Simulation summary

| Compound | Symmetry | Case | Theory | Remark | Result | measured |
|---|---|---|---|---|---|---|
| β-Ga2O3 | C2/m | Sn on Ga's site next to interstitial O | HSE06 | - | M_tot (q = +2) 1 Bohr magnetons; M_tot (q = -1) 0 Bohr magnetons | - |
| MgSnO3 | #140 | hole-type charge carriers | HSE06+SOC | - | maximum S²σ/τ at 300 K 63 ×10¹⁰ W/(m K² s); maximum S²σ/τ at 600 K 80 ×10¹⁰ W/(m K² s); maximum S²σ/τ at 900 K 78 ×10¹⁰ W/(m K² s) | - |
| FeOCl-type TiNBr | - | sulfur replacing nitrogen | HSE06 | further charges may be stable | (0/+) CTL above the VBM 1.59 eV; (0/+) CTL below the CBM 0.01 eV | - |
| Ba2Co3S5 | Cmmm | - | r2SCAN | not the ground state | calculated bandgap 0.00 eV | - |
| Ba2CaAl2Sb4 | C2/m | - | r2SCAN+rVV10 | - | C11 60.8 GPa; C12 17.6 GPa; C13 20.5 GPa; C22 80.4 GPa; C23 26.9 GPa; C33 71.0 GPa | - |
| BaAuSbTe3 | P21/m | (010) surface, 4.4 Å film | HSE06 | - | surface EA 3.53 eV | - |
| CoPd (130) surface | #63 | - | RPBE | - | work function φ 4.61 eV | - |
| Hf3SnSe8 | #164 | - | LDA | - | V/N 23.9 Å3/atom | - |
| Al2Zr2GeO6(BO3)2 | #5 | - | r2SCAN | - | rigidity modulus 118 GPa; modulus of elasticity in tension 300 GPa | - |
| alpha-V3S | - | - | r2SCAN | - | Drude plasma frequency 2.0 eV; vF,rms 0.15 ×10⁶ m/s; density of states at the Fermi level for both spins 0.78 per eV per atom; electron-phonon interaction constant λel-ph 0.62; transport EPC parameter 0.64; median phonon energy weighted by α_tr²F(ω)/ω 25 meV | - |
| La3AuO6 | #10 | conduction-band electrons | r2SCAN+SOC | - | thermopower S with 1e+18 carriers/cm³ at 600 K -657 μV/K; thermopower S with 1e+19 carriers/cm³ at 600 K -459 μV/K; thermopower S with 1e+20 carriers/cm³ at 600 K -265 μV/K; thermopower S with 1e+21 carriers/cm³ at 600 K -94 μV/K | - |
| NaCl-type NpTe | - | - | PBEsol+SOC | - | magnetic moment per atom 1.90 Bohr magnetons per atom | - |
| In4AlN4As | #44 | - | SevenNet-l3i5 (machine-learned potential) | - | lowest zone-center optical phonon frequency (negative if imaginary) 60.07 cm-1 | - |
| Ti4AlC2Sb | #187 | - | r2SCAN | - | density of states at the Fermi level with spin-orbit coupling 0.36 per eV per atom | - |
| film of cubic SiGe(110) on orthorhombic ScAlN2(110) [wurtzite (10-10)] | - | - | r2SCAN+rVV10 | - | ideal work of separation (W_sep) 1.77 J/m^2; closest atomic contact across the interface 1.77 Å; interface dipole barrier 2.19 eV | - |
| La2AlSi2 | P4/mbm | - | r2SCAN | - | real part of the dielectric constant at a wavelength of 633 nm 6.6; dielectric loss factor ε″ at 633 nm wavelength 27 | - |
| DyFe6Ge6 | #63 | - | r2SCAN | - | rigidity modulus 82 GPa; modulus of elasticity in tension 203 GPa | - |
| CaYPt2Cd | #5 | - | PBEsol | - | average DOS within approximately ±0.4 eV of the Fermi level 0.468 states/eV per atom; Γ-point frequency of the computational cell's topmost phonon branch 231.0 cm-1; mixing enthalpy with respect to Immm Ca2Pt2Cd and Immm Y2Pt2Cd 0.226 meV per atom | - |
| β-TcCl3 | - | neutral vacancy on the chlorine sublattice (site 2 of 2), 32-atom simulation cell | r2SCAN+SOC | - | average DOS within approximately ±0.4 eV of the Fermi level 0.647 states/eV per atom | - |
| LuN | #225 | at the r2SCAN geometry | r2SCAN0 | - | calculated minimum direct band gap 2.54 eV | smallest direct gap 1.55 eV (optical absorption edge) |
| PSe | #14 | 300 K | r2SCAN+rVV10 | - | lattice thermal conductivity κL of an individual 100 nm crystallite along the a axis 0.30 W m⁻¹ K⁻¹; κL along b in a single 100 nm grain 1.3 W m⁻¹ K⁻¹; intragranular κ_lat along the c axis (grain size 100 nm) 0.26 W m⁻¹ K⁻¹ | - |
| Hf6CoAl2 | #189 | - | r2SCAN | - | optical reflectivity R at 450 nm 49 %; optical reflectivity R at 550 nm 50 %; optical reflectivity R at 633 nm 48 %; optical reflectivity R at 650 nm 48 % | - |
| FeON | #139 | - | r2SCAN | - | average spin moment per Fe atom including induced moments 4 Bohr magnetons | - |
| RbBe2B2O4(BO3) | #31 | - | r2SCAN | - | ion-clamped dielectric constant 2.42; lattice contribution to the permittivity ε_latt 2.93; optical refractive index 1.56; birefringence Δn 0.065; sub-bandgap reflectance 0.047; electronic polarizability volume 11.5 Å³ per formula unit | - |